Calculations on LuLaB2O6 [No. 2] with an estimate of Ce³⁺'s light (r²SCAN+U ΔSCF and a learned potential's force constants) yield an estimated ΔE_Stokes(Ce³⁺) of 0.16 eV and an estimated PL linewidth of each Ce(III) doublet component at room temperature of 163 meV.
Calculations on YLuCaO4 [No. 62] with an estimate of Ce³⁺'s light (PBEsol ΔSCF and a learned potential's force constants) yield an estimated ΔE_Stokes(Ce³⁺) of 0.23 eV and an estimated PL linewidth of each Ce(III) doublet component at room temperature of 208 meV.
Calculations on AlGdO3 perovskite with an estimate of Ce³⁺'s light (r²SCAN+U ΔSCF and a learned potential's force constants) yield an estimated ΔE_Stokes(Ce³⁺) of 0.24 eV and an estimated PL linewidth of each Ce(III) doublet component at room temperature of 205 meV.